With r2SCAN+D3(BJ)-ATM, we obtain for rhombohedral Y₂SiSe (R3̄m, No. 166) a density of states within about 0.2 eV of the Fermi level of 0.178 states/eV per atom and a mean Fermi velocity of 5.074 10⁵ m/s.
Calculations on Mo on Lu's site in Na2LuMoO4(PO4) (Ibca) (in the growth that favours it most) with r2SCAN with HSE06 band edges yield a formation energy with Fermi level in mid gap of 0.82 eV.
With strained cells' levels (r2SCAN, without spin-orbit coupling), we obtain for GaAlAsP (R3m) a holes' deformation potential of 3.5 eV.
With r2SCAN+rVV10, we obtain for tetragonal Sr₄LaSe₅ (I4/mmm, No. 139) a colour CIELAB (L*) of 41, a colour CIELAB (a*) of -3, a colour CIELAB (b*) of -9 and a colour CIELAB (C*) of 9.
With DFT-r2SCAN, we obtain for PaAmO4 (P4/mmm) an energy above hull of 13 meV/atom, a cohesive energy of 7.11 eV/atom, a density of 11.1 g/cm³ and a formation energy with spin-orbit coupling of -3.808 eV/atom.
With HSE12s, we obtain for orthorhombic Mg₂ZnO₃ (Immm, No. 71) a calculated smallest direct gap of 3.468 eV.
Calculations on cubic Mn₂O₃ (dimanganese trioxide) (Ia3̄, No. 206) with PBEsol+SOC yield a largest spin moment on one atom of 3.754 μB and a largest orbital moment on one atom, in size of 0.016 μB. Experimentally, Mn2O3 (Pbca) has an ordered moment of 3.5 μB (for Mn, 2 K, neutron powder diffraction).
With DFT-r2SCAN, we obtain for Ti2Rh3Sn2 (R3m) a mean Bader basin volume (Ti) of 10.5 Å³, a mean Bader basin volume (Rh) of 19.8 Å³ and a mean Bader basin volume (Sn) of 19.5 Å³.
With DD-r2SCANH with spin-orbit coupling, we obtain for trigonal BeWSiO₆ (P312, No. 149) a calculated band gap of 3.9 eV.
With DFT-r2SCAN, we obtain for orthorhombic NbVRh (Imma, No. 74) a mean Bader basin volume (Nb) of 15.5 Å³, a mean Bader basin volume (V) of 11.3 Å³ and a mean Bader basin volume (Rh) of 18.6 Å³.
Calculations on rhombohedral KBe₂(BO₃)F₂ (potassium beryllium fluoroborate) (R32, No. 155) with DFT-r2SCAN yield a rms displacement along one axis at 0 K (K) of 0.065 Å, a rms displacement along one axis at 0 K (Be) of 0.060 Å, a rms displacement along one axis at 0 K (B) of 0.054 Å, a rms displacement along one axis at 0 K (O) of 0.059 Å and a rms displacement along one axis at 0 K (F) of 0.072 Å.
With r2SCAN+rVV10 with HSE06 band edges, we obtain for F on Te's site in Mg4Te3S (Pmn21) (site 2a at 0 0.16 0.61) a unpaired electrons (charge +1) of 0.00, a unpaired electrons (charge 0) of 1 and a unpaired electrons (charge -1) of 0.00.